γ-MoC (space group P-6m2, no. 187), 600 K | r2SCAN meta-GGA | 3rd-order/2nd-order force ratio in percent for thermal displacements with classical statistics 13 | 100 × τ_4ph⁻¹/τ_total⁻¹ for heat-carrying modes 5 | coherence contribution to lattice thermal conductivity in percent 0.00
Rb4AtBr3 (space group Cmmm, no. 65) | HSE06 hybrid DFT | calculated energy band gap 4.4 eV
ZrZnIn2 (space group P4/mmm, no. 123) | PET-OMat-S (machine-learned potential) (remark: without LO-TO splitting) | highest optical phonon frequency at Γ 190 cm^-1
Rb3MoCl6 (space group P-31c) | r2SCAN+U+rVV10 | magnetisation μ0M 0.10 T
SrBi2 (space group P21/m) | r2SCAN+rVV10 | plasma frequency 2.15 eV | Fermi velocity vF (rms) 5.05 ×10⁵ m/s | ρλ 59.2 ×10⁻¹⁶ Ω m² | minimum plasma frequency 1.27 eV | largest principal value of ωp 2.72 eV | best-axis ρλ 40.9 ×10⁻¹⁶ Ω m²
La8Co2Ir (space group C2/m, no. 12) | r2SCAN meta-GGA | Ir 5d orbital occupancy per atom 7.9 | band center ε_5d − EF of occupied Ir states -3.01 eV
CuMgO2 (space group C2/m, no. 12), double counting: following, bands: pbesol, kelvin: 600 | PBEsol+DMFT at 600 K | minimum of the magnetic-ion character at the VBM and at the CBM (DMFT, 0 if gapless or if the gap is set by a wide band) 40 %
MoSTe (space group Pnma, no. 62), P atom occupying a S lattice site, substitution level 1/8 | DFT-LDA (remark: doubtful) | total spin moment ms of the cell 0.196 Bohr magnetons | largest local magnetic moment (spin contribution) 0.028 Bohr magnetons
cotunnite-type CaF2 | N12 | cell volume per atom 12 Å^3/atom [observed: CaF2 (Fm-3m): volume = 13.58 Å³/atom (diffraction)]
Pt2SnSe6 (space group C2/m), at 600 K | r2SCAN+rVV10 | lattice thermal conductivity 9.2 W/m-K | phonon thermal conductivity of the isotopically pure crystal 9.4 W/m-K | lattice contribution to the thermal conductivity with 100 nm grains 5.8 W/m-K | lattice contribution to the thermal diffusivity 5.3 mm²/s | volumetric heat capacity at constant volume 1.74 MJ/(m³ K) | heat-capacity-weighted phonon–phonon linewidth in per cent of frequency 1.1
K2Na2NpO4 (space group C2/m, no. 12) | r2SCAN meta-GGA | electron band mass 0.84 mₑ
LaAgGa2Al4 (space group P4/mmm, no. 123) | r2SCAN meta-GGA | Vzz at the La nucleus 4.55 ×10²¹ V/m² | La-site field-gradient asymmetry parameter 0.00 | magnitude of the La quadrupole coupling constant 22.7 MHz | position of the highest-frequency peak in the lanthanum NQR spectrum 4.86 MHz | Vzz at the Ag nucleus 3.25 ×10²¹ V/m² | Ag-site field-gradient asymmetry parameter 0.00